Calculated properties

Crystal, Space group, experimental value, Theory, Remark, Result
Y₂Fe₂Rh₂IrB₄, Fmmm, -, r2SCAN, -, shear modulus 108 GPa; Young's modulus 276 GPa; Poisson ratio 0.28; density 8.74 g/cm³; hydrostatic bulk modulus 207 GPa; universal anisotropy index 0.04
La₃Co₂Ga₃O₁₂, Ia3̄d, -, r2SCAN, -, volume 12.3 Å³ per atom
Hf₂Ti₂Nb₃, R3̄m, -, r2SCAN, -, mean Bader basin volume (Hf) 18.8 Å³; mean Bader basin volume (Ti) 13.9 Å³; mean Bader basin volume (Nb) 22.8 Å³
PrN (100)/Si (100), -, -, r2SCAN+rVV10 with HSE06 band edges, 4f levels left out, valence offset (film less substrate) -0.394 eV; conduction offset (film less substrate) -1.09 eV
PdSi₃As₂, P1, -, r2SCAN, -, states at the Fermi level per eV per atom of its element (Pd 4d) 0.006; states at the Fermi level per eV per atom of its element (Si 3p) 0.014; states at the Fermi level per eV per atom of its element (As 4s) 0.002; states at the Fermi level per eV per atom of its element (As 4p) 0.015
CsAgPdO₂, C2/m, -, PBEsol, without LO-TO splitting, highest zone-center phonon frequency 530 cm⁻¹
Y₈C₄Bi, C2/m, -, r2SCAN, -, mean Bader charge (Y) 1.44 e; mean Bader charge (C) -2.45 e; mean Bader charge (Bi) -1.68 e
thiospinel manganese thiochromite, -, volume 18.45 Å³/atom (diffraction), AM05, -, volume 17.2 Å³ per atom